DFT results

[DFT (PBEsol)] layered lithium niobite: mean atomic volume = 9 Å^3/atom; vs expt.: volume = 9.66 Å³/atom (diffraction)
[r2SCAN+rVV10] AuBaFTe (P4/nmm, tetragonal): mean atomic volume = 24 Å^3/atom
[r2SCAN meta-GGA] BiNi4Pb3Zr4 (P-43m, cubic): mean atomic volume = 20 Å^3/atom
[r2SCAN meta-GGA] NTi9 (P-31m, trigonal): mean atomic volume = 16 Å^3/atom
[DFT (PBEsol)] N4Nb2TaZr (P4mm, tetragonal): mean atomic volume = 11 Å^3/atom
[MACE-MPA-0 (machine-learned potential)] lithium zirconium nitride (Li2ZrN2) (P-3m1, trigonal), biaxially strained by +1.6% in the (0001) plane: mean atomic volume = 11 Å^3/atom
[r2SCAN meta-GGA] CNNbW (Pmm2, orthorhombic): mean atomic volume = 11 Å^3/atom
[r2SCAN meta-GGA] lutetium (Lu) (P6_3/mmc, hexagonal): mean atomic volume = 29 Å^3/atom; vs expt.: volume = 29.50 Å³/atom (diffraction)
[SevenNet-0 (machine-learned potential)] InLi3O2 (R-3m) (remark: doubtful: it relaxed to a cell whose proportions differ from the given one's by over 8%): mean atomic volume = 15 Å^3/atom
[r2SCAN meta-GGA] manganese thiochromite (MnCr2S4) (C2/m, monoclinic): mean atomic volume = 18 Å^3/atom; vs expt.: MnCr2S4 (Fd-3m): volume = 18.45 Å³/atom (diffraction)
[r2SCAN meta-GGA] LiReOs2 (Fm-3m): mean atomic volume = 13 Å^3/atom
[r2SCAN+D4] FI2La (P6_3/mmc, hexagonal): mean atomic volume = 32 Å^3/atom
[HSEsol] BiCaCs (P6_3/mmc, hexagonal): mean atomic volume = 46 Å^3/atom
[rev-vdW-DF2] TiCu4Te2 (R-3m): mean atomic volume = 18 Å^3/atom
[r2SCAN+rVV10] Zn2InN2F (I-4m2): mean atomic volume = 14 Å^3/atom
[r2SCAN+U] double perovskite Ba2NiO6Os: mean atomic volume = 13 Å^3/atom; vs expt.: Ba2NiO6Os (P-3m1): volume = 13.36 Å³/atom (diffraction)
[DFT (PBEsol)] NaCl-type cadmium sulfide: mean atomic volume = 20 Å^3/atom; vs expt.: CdS (F-43m): volume = 24.81 Å³/atom (diffraction)
[DFT (PBE)] hexagonal gallium nitride: mean atomic volume = 12 Å^3/atom; vs expt.: volume = 11.52 Å³/atom (diffraction)
[r2SCAN meta-GGA] NaLa3I4 (P-3m1): mean atomic volume = 33 Å^3/atom
[r2SCAN meta-GGA] Cu2LuO4 (I4_1/a, tetragonal): mean atomic volume = 11 Å^3/atom
[r2SCAN+D3] Lu2PtH2Se (P-6m2): mean atomic volume = 15 Å^3/atom
[DFT (PBEsol)] Hf2TaC2N (P-3m1): mean atomic volume = 11 Å^3/atom
[PET-MAD-S 1.6 (machine-learned potential)] InN2Sc (P3m1, trigonal), P3m1-ordered, unlike-pair fraction 25%: mean atomic volume = 15 Å^3/atom
[rev-vdW-DF2] strontium subnitride (Sr2N) (R-3m, rhombohedral): mean atomic volume = 29 Å^3/atom
[r2SCAN meta-GGA] CaLi2Si (Pmmn, orthorhombic): mean atomic volume = 21 Å^3/atom
[r2SCAN meta-GGA] Au2GaInMg2 (P-4m2, tetragonal): mean atomic volume = 21 Å^3/atom
[MACE-MPA-0 (machine-learned potential)] FeLi2N6Os (R-3, rhombohedral), at 16 gigapascals: mean atomic volume = 9 Å^3/atom
[r2SCAN meta-GGA] yttrium metaborate (YB3O6) (P1, triclinic): mean atomic volume = 11 Å^3/atom
[MACE-MPA-0 (machine-learned potential)] baddeleyite-type NbNO (P21/c): mean atomic volume = 11 Å^3/atom; vs expt.: volume = 10.65 Å³/atom (diffraction)
[EAM (force field)] TaMo3 (P4/mmm): mean atomic volume = 16 Å^3/atom
[r2SCAN meta-GGA] CCo2Fe6 (I4/mmm, tetragonal): mean atomic volume = 11 Å^3/atom
[DFT (PBEsol)] AlCNbTi (P-6m2, hexagonal): mean atomic volume = 14 Å^3/atom